smithsonite (ZnCO3) (R-3c) by the study of doping limits (r2SCAN, against HSE06's band edges) => n-type doping limit below the CBM 1.74 eV, p-type Fermi-level pinning energy above the valence-band maximum 0.73 eV
orthorhombic LaAuGa₂ (Cmcm) by r²SCAN => spectral width of the hyperbolic regime 0.00 eV, ⟨ε_2^inter⟩ (800–2500 nm) 26
PdSO3 (P21/m), electrons by HSE06 + SOC => Seebeck coefficient (1e+18 cm⁻³ doping, 300 K) -539 μV/K, Seebeck coefficient (1e+19 cm⁻³ doping, 300 K) -341 μV/K, Seebeck coefficient (1e+20 cm⁻³ doping, 300 K) -151 μV/K, Seebeck coefficient (1e+21 cm⁻³ doping, 300 K) -30 μV/K
La3SbP2 (Immm) by r2SCAN+rVV10 => La 5d PDOS per atom integrated over occupied states 1.9, La 4f PDOS per atom integrated over occupied states 0.2, centre of gravity of the occupied La 4f states with respect to the Fermi energy -1.21 eV, Sb 5s PDOS per atom integrated over occupied states 1.5, centre of gravity of the occupied Sb 5s states with respect to the Fermi energy -8.30 eV, Sb 5p PDOS per atom integrated over occupied states 3.8
Mg5Se4S (Immm), interstitial Se by HSE06 => (0/+) donor level above the valence band 0.17 eV, (0/+) donor level below the conduction band 2.53 eV
tetragonal VMoO₅ (P4/n) by r2SCAN+U => volume 13.4 A^3/atom [experiment: volume 13.30 Å³/atom (diffraction)]
hexagonal La₂Cu₂GeSi (P-6m2) by r²SCAN => energy below which phonons contribute half of the electrical resistivity at 77 K 13 meV
Y2Os2CGe2 (C2/m) by r²SCAN => volume 17.6 A^3/atom